{"compound": "Cu₂NiSn", "space_group": "P4/mmm, tetragonal", "system": "-3% uniaxial deformation along [110]", "method": "PBEsol+DMFT", "Sommerfeld parameter γ [mJ/(mol K²)]": 4.208}
{"compound": "SrCo₃B₂", "space_group": "P6/mmm, hexagonal", "method": "DFT (r2SCAN)", "hull distance [meV/atom]": 188, "crystal binding energy relative to isolated atoms [eV/atom]": 4.78, "DOS at the Fermi level [per eV per atom]": 0.33, "bare linear specific-heat coefficient γb [mJ/(mol K²)]": 4.62, "ρ [g/cm3]": 7.12}
{"compound": "Ca3SeS2", "space_group": "P-3m1", "method": "DFT (r2SCAN)", "S_vib at 50 K [J/(mol K)]": 10.8, "S_vib at 100 K [J/(mol K)]": 51.0, "S_vib at 200 K [J/(mol K)]": 127.2, "S_vib at 298 K [J/(mol K)]": 181.2, "S_vib at 600 K [J/(mol K)]": 282.0, "S_vib at 1000 K [J/(mol K)]": 357.6}
{"compound": "PdSnBiSb", "space_group": "Pm, monoclinic", "method": "PBEsol+DMFT", "Sommerfeld parameter γ [mJ/(mol K²)]": 3.524}
{"compound": "SnO2Se2Cl8", "space_group": "C2/c", "method": "r2SCAN+rVV10", "constant-volume heat capacity at 50 K [J/(mol K)]": 113, "constant-volume heat capacity at 100 K [J/(mol K)]": 190, "constant-volume heat capacity at 200 K [J/(mol K)]": 260, "constant-volume heat capacity at 298 K [J/(mol K)]": 287, "constant-volume heat capacity at 600 K [J/(mol K)]": 313, "constant-volume heat capacity at 1000 K [J/(mol K)]": 320}
{"compound": "Sc₂Te₂Se", "space_group": "R3̄m, rhombohedral", "method": "r2SCAN+rVV10, harmonic, at constant volume", "molar heat capacity at constant volume at 298 K (harmonic, r²SCAN) [J/(mol K)]": 119.0}
{"compound": "Sr₂FeRhO₆", "space_group": "Fm3̄m, cubic", "method": "r2SCAN+U", "hull distance [meV/atom]": 0.0, "DOS at the Fermi level [per eV per atom]": 0.26, "bare linear specific-heat coefficient γb [mJ/(mol K²)]": 6.2, "ρ [g/cm3]": 5.92}
{"compound": "Fe₄TiSi₃", "space_group": "P4/mmm, tetragonal", "system": "-2% isotropic strain within the (001) plane", "method": "PBEsol+DMFT", "Sommerfeld parameter γ [mJ/(mol K²)]": 5.408}
{"compound": "Zr₂Pd₄Pt", "space_group": "C2/m, monoclinic", "method": "DFT (r2SCAN)", "hull distance [meV/atom]": 86, "crystal binding energy relative to isolated atoms [eV/atom]": 5.62, "DOS at the Fermi level [per eV per atom]": 0.34, "bare linear specific-heat coefficient γb [mJ/(mol K²)]": 5.67, "ρ [g/cm3]": 11.52, "energy of formation including the spin-orbit interaction [eV/atom]": -0.830}
{"compound": "Nb₃C₂(0001) surface", "space_group": "R3̄c, rhombohedral", "system": "d_slab = 7.5 Å", "method": "PBEsol+DMFT", "Sommerfeld parameter γ [mJ/(mol K²)]": 10.105}
{"compound": "Pt₉Zn₂Sb", "space_group": "P4/mmm, tetragonal", "method": "DFT (r2SCAN)", "hull distance [meV/atom]": 17, "crystal binding energy relative to isolated atoms [eV/atom]": 5.04, "DOS at the Fermi level [per eV per atom]": 0.59, "bare linear specific-heat coefficient γb [mJ/(mol K²)]": 16.7, "ρ [g/cm3]": 18.1, "energy of formation including the spin-orbit interaction [eV/atom]": -0.297}
{"compound": "Zr₆FeNi", "space_group": "I4/mmm, tetragonal", "method": "PBEsol+DMFT", "Sommerfeld parameter γ [mJ/(mol K²)]": 29.504}
{"compound": "WCr₂PtC", "space_group": "P4/mmm, tetragonal", "system": "+1% isotropic strain within the (001) plane", "method": "PBEsol+DMFT", "Sommerfeld parameter γ [mJ/(mol K²)]": 24.320}
{"compound": "Ag9In4 with Au on 11 of 36 Ag sites", "method": "DFT (r2SCAN)", "relative volume of formation [%]": -6.11, "heat of formation (ΔH_form) [eV/atom]": -0.124, "energy above the convex hull of competing phases [eV/atom]": 0.024}
{"compound": "InGa2Sn2", "space_group": "I4/mmm", "method": "DFT (r2SCAN)", "hull distance [meV/atom]": 126, "crystal binding energy relative to isolated atoms [eV/atom]": 2.79, "DOS at the Fermi level [per eV per atom]": 0.34, "bare linear specific-heat coefficient γb [mJ/(mol K²)]": 3.95, "ρ [g/cm3]": 6.43, "energy of formation including the spin-orbit interaction [eV/atom]": 0.130}
{"compound": "NbNi₉Al₂", "space_group": "P4/mmm, tetragonal", "method": "DFT (r2SCAN)", "hull distance [meV/atom]": 0.0, "crystal binding energy relative to isolated atoms [eV/atom]": 5.02, "DOS at the Fermi level [per eV per atom]": 0.46, "bare linear specific-heat coefficient γb [mJ/(mol K²)]": 13.1, "ρ [g/cm3]": 8.27}
{"compound": "Y6Bi5Sb", "space_group": "C2/m", "method": "r2SCAN+rVV10", "hull distance [meV/atom]": 0.0, "crystal binding energy relative to isolated atoms [eV/atom]": 4.65, "DOS at the Fermi level [per eV per atom]": 0.12, "bare linear specific-heat coefficient γb [mJ/(mol K²)]": 3.4, "ρ [g/cm3]": 7.62, "energy of formation including the spin-orbit interaction [eV/atom]": -1.169}
{"compound": "PtBi₃", "space_group": "P2₁/m, monoclinic", "method": "r2SCAN+rVV10", "hull distance [meV/atom]": 107, "crystal binding energy relative to isolated atoms [eV/atom]": 3.54, "DOS at the Fermi level [per eV per atom]": 0.40, "bare linear specific-heat coefficient γb [mJ/(mol K²)]": 3.76, "ρ [g/cm3]": 12.3, "energy of formation including the spin-orbit interaction [eV/atom]": -0.042}
{"compound": "Sr₃Cu₂Ag₄", "space_group": "C2/m, monoclinic", "method": "DFT (r2SCAN)", "hull distance [meV/atom]": 46, "crystal binding energy relative to isolated atoms [eV/atom]": 2.92, "DOS at the Fermi level [per eV per atom]": 0.35, "bare linear specific-heat coefficient γb [mJ/(mol K²)]": 7.47, "ρ [g/cm3]": 6.02}
{"compound": "Zr₂CoZn", "space_group": "Amm2, orthorhombic", "method": "DFT (r2SCAN)", "hull distance [meV/atom]": 101, "crystal binding energy relative to isolated atoms [eV/atom]": 4.61, "DOS at the Fermi level [per eV per atom]": 0.89, "bare linear specific-heat coefficient γb [mJ/(mol K²)]": 8.36, "ρ [g/cm3]": 7.20}
{"compound": "zircon-type HoCrO₄", "method": "r2SCAN+U, quasi-harmonic to first order, at constant pressure, with the electrons' part, if any", "r2SCAN+U isobaric heat capacity at room temperature [J/(mol K)]": 113.4}
{"compound": "ScCrNi₄", "space_group": "F4̄3m, cubic", "method": "DFT (r2SCAN)", "hull distance [meV/atom]": 21, "crystal binding energy relative to isolated atoms [eV/atom]": 4.61, "DOS at the Fermi level [per eV per atom]": 0.78, "bare linear specific-heat coefficient γb [mJ/(mol K²)]": 10.98, "ρ [g/cm3]": 7.20}
{"compound": "Sr₄LaIn₅", "space_group": "P4/mmm, tetragonal", "method": "DFT (r2SCAN)", "hull distance [meV/atom]": 25, "crystal binding energy relative to isolated atoms [eV/atom]": 2.87, "DOS at the Fermi level [per eV per atom]": 0.48, "bare linear specific-heat coefficient γb [mJ/(mol K²)]": 11.3, "ρ [g/cm3]": 5.37}
{"compound": "Ba₂RhPd", "space_group": "P2₁/m, monoclinic", "method": "DFT (r2SCAN)", "hull distance [meV/atom]": 66, "crystal binding energy relative to isolated atoms [eV/atom]": 3.74, "DOS at the Fermi level [per eV per atom]": 0.62, "bare linear specific-heat coefficient γb [mJ/(mol K²)]": 5.84, "ρ [g/cm3]": 6.53}
{"compound": "Sc₆IrZn₃", "space_group": "P2₁/m, monoclinic", "method": "DFT (r2SCAN)", "hull distance [meV/atom]": 56, "crystal binding energy relative to isolated atoms [eV/atom]": 4.04, "DOS at the Fermi level [per eV per atom]": 0.60, "bare linear specific-heat coefficient γb [mJ/(mol K²)]": 14.2, "ρ [g/cm3]": 5.69, "energy of formation including the spin-orbit interaction [eV/atom]": -0.468}
{"compound": "MgAlO(PO₄)", "space_group": "P2₁/c, monoclinic", "method": "DFT (r2SCAN)", "S_vib at 50 K [J/(mol K)]": 4.8, "S_vib at 100 K [J/(mol K)]": 22.4, "S_vib at 200 K [J/(mol K)]": 68.0, "S_vib at 298 K [J/(mol K)]": 112.0, "S_vib at 600 K [J/(mol K)]": 216.8, "S_vib at 1000 K [J/(mol K)]": 308.8}
{"compound": "Ti6Sb2N", "space_group": "P-3m1", "method": "DFT (r2SCAN)", "hull distance [meV/atom]": 43, "crystal binding energy relative to isolated atoms [eV/atom]": 5.03, "DOS at the Fermi level [per eV per atom]": 0.95, "bare linear specific-heat coefficient γb [mJ/(mol K²)]": 20.07, "ρ [g/cm3]": 6.29, "energy of formation including the spin-orbit interaction [eV/atom]": -0.809}
{"compound": "SrCaNBr", "space_group": "P2/m, monoclinic", "method": "DFT-PBEsol", "direction-averaged optical dielectric constant": 5.098, "isotropically averaged linear thermal expansion coefficient (TEC) at room temperature [ppm/K]": 17.19, "Grüneisen parameter at room temperature": 1.612, "Cp at room temperature [J/(mol K)]": 94.32, "entropy S at T = 298.15 K [J/(mol K)]": 131.56, "mean long-wavelength refractive index": 2.258}
{"compound": "ordered Cd₀.₈₇₅Zn₀.₁₂₅Te", "space_group": "F4̄3m, cubic", "method": "r2SCAN+rVV10", "S_vib at 50 K [J/(mol K)]": 20.4, "S_vib at 100 K [J/(mol K)]": 43.8, "S_vib at 200 K [J/(mol K)]": 74.6, "S_vib at 298 K [J/(mol K)]": 93.8, "S_vib at 600 K [J/(mol K)]": 128.2, "S_vib at 1000 K [J/(mol K)]": 153.4}
{"compound": "Ni2In3", "space_group": "P-3m1", "method": "PBEsol+DMFT", "Sommerfeld parameter γ [mJ/(mol K²)]": 4.635}
{"compound": "Hf2TaGe6", "space_group": "C222", "method": "DFT (r2SCAN)", "hull distance [meV/atom]": 56, "crystal binding energy relative to isolated atoms [eV/atom]": 5.24, "DOS at the Fermi level [per eV per atom]": 0.26, "bare linear specific-heat coefficient γb [mJ/(mol K²)]": 5.58, "ρ [g/cm3]": 10.58, "energy of formation including the spin-orbit interaction [eV/atom]": -0.355}
{"compound": "3R-MoSe₂", "measured": "MoSe2 (P63/mmc): heat capacity = 68.61 J/(mol K) (298.15 K, adiabatic calorimetry)", "method": "r2SCAN+rVV10", "constant-volume heat capacity at 50 K [J/(mol K)]": 14.4, "constant-volume heat capacity at 100 K [J/(mol K)]": 39.3, "constant-volume heat capacity at 200 K [J/(mol K)]": 61.8, "constant-volume heat capacity at 298 K [J/(mol K)]": 68.4, "constant-volume heat capacity at 600 K [J/(mol K)]": 73.2, "constant-volume heat capacity at 1000 K [J/(mol K)]": 74.1}